Computed values

Crystal & Symmetry & Case & Theory & Remark & Result & experiment \\
\hline
Ta4Pt2C & Fd-3m & - & r²SCAN & - & nearest neighbours (Ta–C) 2.22 Å; nearest neighbours (Ta–Pt) 2.61 Å & - \\
C4H9CdCl3N2O & P21/c & - & r²SCAN+rVV10 & - & energy above hull 119 meV/atom; cohesive energy 4.05 eV/atom; density 2.23 g/cm³ & - \\
Dy(10-10) (P6_3/mmc)/CuAlO2(01-12) (R-3m) stack & - & - & r²SCAN+rVV10 & this method failed a lab check: work of separation & work of separation 1.81 J/m² & - \\
NiIr & I4_1/amd & (001) surface plane, top layer NiIr, then NiIr & r²SCAN & - & tensile surface stress averaged over directions 3.0 N/m & - \\
Sc2MgPd2Zn2 & C2/m & - & r²SCAN & - & width of hyperbolic range 0.00 eV; mean interband ε2 from 800 to 2500 nm 39 & - \\
Th4NpS10 & I4/m & - & r²SCAN & - & distance to the next valence band of its spin 0.00 eV & - \\
MoNi5Cu2 & I4/mmm & - & r²SCAN & metallic, and in good metals electrons carry most of the heat & bulk over shear modulus 2.50; longitudinal sound speed 5.89 km/s; transverse sound speed 3.01 km/s; mean sound speed 3.37 km/s; Debye temperature 448 K; minimum lattice thermal conductivity 1.3 W/(m K) & - \\
AlVO4 & Cmcm & on the lattice of ScVO4 & PBEsol & - & lowest optical phonon at the zone centre (negative if imaginary) -129.4 cm⁻¹; mean electronic relative permittivity 3.949; long-wavelength refractive index (mean over directions) 1.987 & - \\
Ca2AlGe & Amm2 & - & r²SCAN & - & quadrupole coupling size (Ge) 6.24 MHz; highest NQR line (Ge) 0.980 MHz & - \\
ordered Mg1.5Zn1.5Y2Mn & I4/mmm & - & PBEsol & - & density 4.894 g/cm³; mean distance to the nearest neighbour 2.920 Å; lattice constant a 4.849 Å; lattice constant c 21.20 Å; mean distance from Mg to its 12 nearest neighbours 3.112 Å; mean distance from Zn to its 12 nearest neighbours 3.109 Å & - \\
C5H2Cl3N & P2_1/c & - & r²SCAN+rVV10 & - & distance to the next valence band 0.00 eV & - \\
Li4Pt3Zn2 & Cccm & (010) surface plane & r²SCAN+rVV10 & - & surface energy 1.2 J/m² & - \\
TaRu3 & P-6m2 & - & PBEsol + spin-orbit coupling & - & resistivity rise at 300 K 0.36 % per K; resistivity at 77 K 3.1 μΩ cm; resistivity of 8nm wire along best of three axes at 300 K 22 μΩ cm; current weighted mean free path at 300 K 4.3 nm; Drude lifetime at 300 K 6.6 fs; electronic thermal conductivity by Wiedemann Franz at 300 K 36 W/(m K) & - \\
KTi3Sb4Te & P6/mmm & - & a learned potential, on slabs that it relaxed and DFT didn't & - & mean surface energy of the equilibrium shape, from slabs that a learned potential relaxed and DFT didn't 0.45 J/m²; share of the equilibrium shape on its main form of face, from slabs that a learned potential relaxed and DFT didn't 53 %; flatness of the equilibrium shape, from slabs that a learned potential relaxed and DFT didn't 2.88; elongation of the equilibrium shape, from slabs that a learned potential relaxed and DFT didn't 1; sphericity of the equilibrium shape, from slabs that a learned potential relaxed and DFT didn't 0.78 & - \\
EuAl2Ge2 & P-3m1 & - & r²SCAN & - & magnetisation 0.73 T; spin polarisation at Fermi level 72 % & saturation moment per atom = 1.4 μB (trigonal CaAl2Si2-type, single crystal, 2 K, isothermal magnetization) \\
CaNiOs2O8 & Cmmm & - & r²SCAN+U & - & resistivity times mean free path along worst axis 176 ×10⁻¹⁶ Ω m² & - \\
LaAgO2 & P6_3/mmc & (11-20) surface plane, top layer LaAgO2, then LaAgO2 & r²SCAN & - & outer atoms move out from slab middle (Ag) -0.30 Å; outer atoms move out from slab middle (La) -0.15 Å; outer atoms move out from slab middle (O) -0.21 Å & - \\
YBiOS2 & P4/nmm & at 600 K & r²SCAN+rVV10 & - & frequency below which heat is carried (50%) 84 cm-1; frequency below which heat is carried (90%) 424 cm-1 & - \\
MnSO4 & Pmn2_1 & at 300 K & r²SCAN+U & - & frequency below which heat is carried (50%) 66 cm-1; frequency below which heat is carried (90%) 166 cm-1 & - \\
C6H6Cl2CuN4 & P21 & - & r²SCAN+rVV10 & - & energy above hull 180 meV/atom; cohesive energy 4.73 eV/atom; density 2.13 g/cm³ & - \\
K2CeHgS4 & P2/m & - & r²SCAN+rVV10 & - & formation energy -1.4 eV per atom & - \\
CrSeS & P3m1 & on the lattice of VSeS & r²SCAN+rVV10+SOC & - & net magnetic moment 0.8 μB per atom & - \\
Se replacing As at the interface between AlAs and the GaAs(001) substrate & - & 1.56×10¹⁴ per cm² & HSE06 & - & energy relative to the main interface site (in place of As, in the interior of GaAs) 0.10 eV; energy relative to the main interface site (in place of As, in the first atomic layer of GaAs) 0.04 eV; energy relative to the main interface site (in place of As, in the second atomic layer of AlAs) 0.00 eV; energy relative to the main interface site (in place of As, in the interior of AlAs) -0.05 eV & - \\
SmMnTeO6 & Cc & - & HSE06 & 4f levels left out & computed band gap 2.9 eV & - \\
ordered In0.8Al0.2P0.2As0.8 & Imm2 & - & r²SCAN & - & volume 27 Å³ per atom & - \\
Cd3BeTe4 & P-43m & tellurium vacancy defect, in the growth that favours it most & r²SCAN+rVV10 with HSE06 band edges & - & formation energy with Fermi level at valence band top (charge +2) 0.42 eV; formation energy with Fermi level at valence band top (charge +1) 1.53 eV; formation energy with Fermi level at valence band top (charge 0) 1.50 eV; formation energy with Fermi level at valence band top (charge -1) 3.52 eV; formation energy with Fermi level at valence band top (charge -2) 4.98 eV; formation energy with Fermi level at valence band top (charge -3) 7.86 eV & - \\
Nb5Si3B & P6_3/mcm & neutral silicon vacancy defect, Si-rich & r²SCAN & - & unrelaxed formation energy 3.63 eV & - \\
BaAg2SnS2Te2 & C2 & - & PBEsol & - & lowest optical phonon at the zone centre (negative if imaginary) -42.30 cm⁻¹ & - \\
CsRhCdH6 & P312 & - & r²SCAN & - & volume 15 Å³ per atom & - \\
Th3N4(0001) (R-3m)/MoTe2(0001) (P6_3/mmc) stack & - & - & r²SCAN+rVV10 with HSE06 band edges & - & valence offset (film less substrate) 0.387 eV; conduction offset (film less substrate) 1.41 eV & - \\
Zr2Ti3Sn4 & P2_1/c & - & r²SCAN & - & plasma frequency 2.13 eV; rms Fermi velocity 2.25 ×10⁵ m/s; resistivity times mean free path 26.3 ×10⁻¹⁶ Ω m²; lowest plasma frequency 1.77 eV; highest plasma frequency 2.35 eV; resistivity times mean free path along best axis 21.9 ×10⁻¹⁶ Ω m² & - \\
MgLa2O4 & Cmce & - & PBEsol & - & formation energy -3.3 eV per atom & - \\